When defect chalcopyrite CdIn2Te4 (space group No. 82) is calculated with PBEsol, the shear modulus (Hill average) is 14.32 GPa, the Young's modulus (Hill average) is 36.30 GPa, the elastic constant C11 is 36.85 GPa, the elastic constant C12 is 18.91 GPa, the elastic constant C13 is 21.01 GPa and the elastic constant C33 is 39.28 GPa.

When tetragonal tungsten titanium carbide WTiC2 (space group No. 115) is calculated with PBEsol, the energy of formation is 0.08 eV per atom.

When 2H-AlN is calculated with PBEsol+D3(BJ), the mean electron mass is 0.30 electron masses.

When trigonal osmium zinc boride Os7ZnB2 (space group No. 156) is calculated with PBE, the net moment is 0.00 μB per atom.

When orthorhombic F2Na2O2Pt (space group No. 55) is calculated with r2SCAN, the density is 6.18 g/cm³, the energy above competing phases is 166 meV/atom and the cohesive energy is 3.96 eV/atom.

When monoclinic ordered Na2W0.5Mo1.5O7 (space group No. 15) is calculated with r2SCAN+rVV10, the largest Brillouin figure n⁷p²/ρv is 270 10⁻⁹ m² s/kg, the change of the mean refractive index with pressure is 11.27 10⁻³ per GPa, the largest stress-optic coefficient is 6.9 per TPa and the largest acousto-optic figure of merit for longitudinal sound is 7.72 10⁻¹⁵ s³/kg.

When L10 PtZn (space group No. 123) is calculated with r2SCAN, the resistivity at 300 K is 3.1 μΩ cm.

When cubic B6O12RbSb (space group No. 198) is calculated with r2SCAN+rVV10, the density is 3.10 g/cm³ and the cohesive energy is 6.15 eV/atom.

We ran PBEsol on trigonal CHfNW (space group No. 156) and found that its lowest optical phonon at the zone centre (negative if imaginary) is 125.5 cm⁻¹.

When beta-B2O3 (space group No. 36) (gap: HSE06, wavelength: 589, thickness: 500) is calculated with r2SCAN with independent particles and HSE06's gap, at long wavelengths, the long-wave refractive index by independent particles is 1.66 and the long-wave birefringence by independent particles is 0.019. In the lab, B2O3 (amorphous) shows a refractive index of 1.469 (at 546.1 nm, 173 K). In the lab, B2O3 (hexagonal, P3121) shows a size of the birefringence of 0.033.

When Zr2N2S (space group P-3m1) is calculated with HSE06, the calculated band gap is 1.41 eV. When Zr2N2S (P63/mmc) is measured, the optical gap is 2.9 eV (film, nanostructure, 99 nm, ellipsometry).

When tetragonal lanthanum copper tin antimonide LaCuSnSb (space group No. 129) is calculated with PBEsol, the density is 7.64 g/cm³ and the states at Fermi level is 0.47 per eV per atom.

We ran PET-OMat-S (machine-learned potential) on BaScSiH (space group P3m1) (on the lattice of BaAlSiH) and found that its lowest optical phonon at the zone centre (negative if imaginary) is 130.9 cm⁻¹.

When InGaPSb (space group P4mm) is calculated with PBEsol, the volume is 23.8 Å³ per atom.

When tetragonal Na4AuCd intermetallic (space group No. 97) (wavelength: 633, thickness: 10) is calculated with PBEsol, the least plasma energy over polarisations is 4.72 eV, the reflectance at 633 nm is 82 %, the plasmonic quality −ε1/ε2 at 633 nm is 3.29, the lightness L* is 89, the redness a* is 1 and the yellowness b* is 11.

When 2H-Se2Ta (space group No. 194) is calculated with rev-vdW-DF2, the density is 8.43 g/cm³, the energy above competing phases is 5 meV/atom and the states at Fermi level is 0.94 per eV per atom. When it is measured, the density is 8.669 g/cm³ (2H).